| Compound | Space group | System | Theory | Remark | Calculated minimum direct band gap [eV] | experiment |
|---|---|---|---|---|---|---|
| monoclinic SiGe$_2$N$_4$ | P2$_1$/m | (010)-oriented surface, 4.5 Å thin film | HSE06@PBE | - | 1.818 | - |
| monoclinic ZrTiO$_4$ | Pc | (010)-oriented surface, 14.8 Å thin film | DFT-LDA | - | 2.784 | bulk ZrTiO4 (alloy, Pbcn): band gap = 3.65 eV (diffuse reflectance at room temperature) |
| orthorhombic In$_2$GaP$_3$ | Imm2 | - | DFT-LDA | - | 0.842 | - |
| rock-salt CaTe | - | at 1.5 GPa | HSE06@PBE | - | 3.498 | - |
| GeAsSe | - | sheet, +2% uniaxial strain in its plane, at right angles to a shortest lattice vector | GGA-PBEsol | - | 1.694 | - |
| cubic KF | Fm$\bar{3}$m | at 10 GPa | GGA-PBEsol | - | 7.258 | KF (Fm-3m) at ambient pressure: band gap = 10.8 eV |
| InP | - | under biaxial strain of -1.5% in the (001) plane | GW (G0W0 from LDA) | - | 1.261 | unstrained InP (sphalerite, F-43m): band gap = 1.35 eV (at Γ) |
| B3 BeTe | - | uniaxial strain ∥ [111]: -0.5% | HSE | - | 4.423 | unstrained BeTe (zinc blende, F-43m): smallest direct gap = 4.1 eV (300 K, optical reflection) |
| rhombohedral CaMgGe$_2$O$_6$ | R$\bar{3}$ | - | HSE06@PBE | - | 5.735 | - |
| CsHgF3 | Pm-3m, No. 221 | in the CsCdF3 lattice | GW (G0W0 from PBE) | - | 5.371 | - |
| rhombohedral InBPSb | R3m | under biaxial strain of +3% in the (0001) plane | HSE06@PBE | - | 0.981 | - |
| calcite-type LuBO$_3$ | - | - | HSE06@PBE | - | 7.490 | - |
| tetragonal MgZn$_2$O$_3$ | I4/mmm | - | SCAN | - | 3.358 | MgZn2O3 (alloy, P63mc): band gap = 3.99 eV (film, optical transmission) |
| tetragonal TiSiC$_2$ | P$\bar{4}$m2 | -3% biaxial strain parallel to (110), zero out-of-plane strain | DFT-LDA | doubtful: the gap is so narrow that the bands may be crossed or inverted | 0.104 | - |
| rock-salt CdS | Fm$\bar{3}$m | - | HSE | - | 2.724 | CdS (P63mc): band gap = 2.4 eV (bulk) |
| trigonal LaYO$_3$ | P3m1 | at 5 GPa | revPBE | - | 4.515 | - |
| diamond (C) | - | under biaxial strain of -1.6% in the (001) plane | PBE0@PBE | - | 7.528 | unstrained C (diamond, Fd-3m): smallest direct gap = 7.02 eV (single crystal, 295 K, reflectance) |
| trigonal Rb$_2$PtC$_2$ | P$\bar{3}$m1 | under biaxial strain of +3% in the (0001) plane | GW (G0W0 from PBE) | - | 1.307 | - |
| cubic Li$_2$O | Fm$\bar{3}$m | - | HSE | - | 7.134 | - |
| K2SnCl6 | Fm-3m | - | r²SCAN | - | 2.812 | - |
| AgGaTe2 | I-42d | - | HSE06@PBE | - | 1.112 | band gap = 1.32 eV (chalcopyrite, direct) |
| hexagonal MgZnO$_2$ | P$\bar{6}$m2 | uniaxial strain ∥ [1$\bar{1}$00]: +2% | GW (G0W0 from PBEsol) | - | 3.748 | MgZnO2 (alloy, P63mc): band gap = 4.5 eV (film) |
| tetragonal BaCaZr$_2$O$_6$ | P4/mmm | at the lattice parameters of SrCaZr$_2$O$_6$ | r²SCAN | - | 4.129 | - |
| rhombohedral Ga$_2$TeSe | R3m | sheet, 4-layer stack | HSE06@PBE | - | 0.935 | GaTe0.5Se0.5 (alloy, monoclinic, C2/m): band gap = 1.8 eV (nanostructure, photoluminescence) |
| orthorhombic CuSbS$_2$ | Pnma | - | HSE | - | 1.813 | smallest direct gap = 1.6 eV (300 K, optical absorption) |
| trigonal In$_2$AlAs$_3$ | P3m1 | (11$\bar{2}$0)-oriented surface, 6.3 Å thin film | GGA-PBE | - | 0.698 | - |
| tetragonal Al$_2$SbBi | P$\bar{4}$m2 | - | rev-vdW-DF2 | - | 0.468 | - |
| rock-salt BaSe | - | - | GW (G0W0 from PBE) | - | 3.323 | smallest direct gap = 3.66 eV (NaCl structure, 2 K, at X) |
| rhombohedral ZnGeN$_2$ | R$\bar{3}$m | - | GGA-PBEsol | - | 1.034 | ZnGeN2 (orthorhombic, Pna21): band gap = 3.3 eV (direct) |
| half-Heusler LiZnAs | F$\bar{4}$3m | at 8 GPa | HSE06@PBE | - | 2.174 | LiZnAs (F-43m) at ambient pressure: band gap = 1.51 eV (300 K, optical absorption edge) |
| rock-salt CsF | Fm-3m | -3% biaxial strain in the (001) plane, other dimensions held | HSE06@PBE | - | 7.551 | - |
| tetragonal AlB$_2$N$_3$ | I$\bar{4}$m2 | under biaxial strain of -0.5% in the (100) plane | HSE06@PBE | - | 4.953 | - |